Task: estimate the DFT (r2SCAN) result for Ag3BiO4 (P6_3/mmc, #194).
Answer: average volume per atom 16.0 Å³ per atom

Task: estimate the DFT (r2SCAN) result for Ra3Ta2O8 (R-3m).
Answer: average volume per atom 18.6 Å³ per atom

Q: What does DFT (r2SCAN) give for CaAc2S4 (I-42d, #122)?
A: The average volume per atom is 25.5 Å³ per atom.

Q: What does DFT (r2SCAN) give for AgRuO3 (Pmmm, #47)?
A: The average volume per atom is 12.0 Å³ per atom.

Task: estimate the DFT (PBEsol) result for Ag2InAlSe4 (I-4, #82).
Answer: average volume per atom 25.7 Å³ per atom

Q: What does DFT (PBEsol) give for SrMgCl4 (Cmmm, #65)?
A: The average volume per atom is 26.8 Å³ per atom.

Q: What does DFT (r2SCAN) give for LuIr7 (Fm-3m)?
A: The average volume per atom is 14.9 Å³ per atom.

Q: What does DFT (r2SCAN) give for WMo4Si3 (I4/mcm, #140)?
A: The average volume per atom is 14.3 Å³ per atom.

Task: estimate the r2SCAN+D3(BJ)-ATM result for CsTlO2 (R-3m, #166) (-2.25% (0001) biaxial strain).
Answer: average volume per atom 17.6 Å³ per atom

Task: estimate the PET-OMAD-S+D3(BJ) (machine-learned potential) result for HfSn2S6 (R-3, #148) (P = 1.5 GPa).
Answer: average volume per atom 20.3 Å³ per atom

Q: What does AM05 give for FeCN2 (P-6m2)?
A: The average volume per atom is 9.7 Å³ per atom.
In experiments on FeCN2 (P63/mmc), the volume is 10.87 Å³/atom (293 K, diffraction).

Task: estimate the DFT (r2SCAN) result for Ag4TiS4 (I-42m).
Answer: average volume per atom 21.8 Å³ per atom

Q: What does rVV10 give for LaSeAt (R-3m, #166)?
A: The average volume per atom is 39.2 Å³ per atom.

Task: estimate the DFT (PBEsol) result for K2ScTlF6 (R3).
Answer: average volume per atom 17.9 Å³ per atom

Task: estimate the hybrid DFT (HSE06) result for Mg3Hg2Se5 (I-4m2, #119).
Answer: average volume per atom 27.6 Å³ per atom

Q: What does DFT (r2SCAN) give for Mg11Cu4In9 (Cmmm, #65)?
A: The average volume per atom is 20.4 Å³ per atom.